DFT results

PET-OMAD-S (machine-learned potential) predicts that HfSiO4 in I41/amd (remark: without LO-TO splitting) has a highest-frequency Γ mode without LO–TO splitting of 1001 cm^-1. In experiments on it, the highest zone-centre phonon is 1018 cm⁻¹ (Raman spectroscopy). DFT-PBEsol gives trigonal GaInNAs in P3m1, trigonal (remark: without LO-TO splitting) a highest-frequency Γ mode without LO–TO splitting of 474 cm^-1.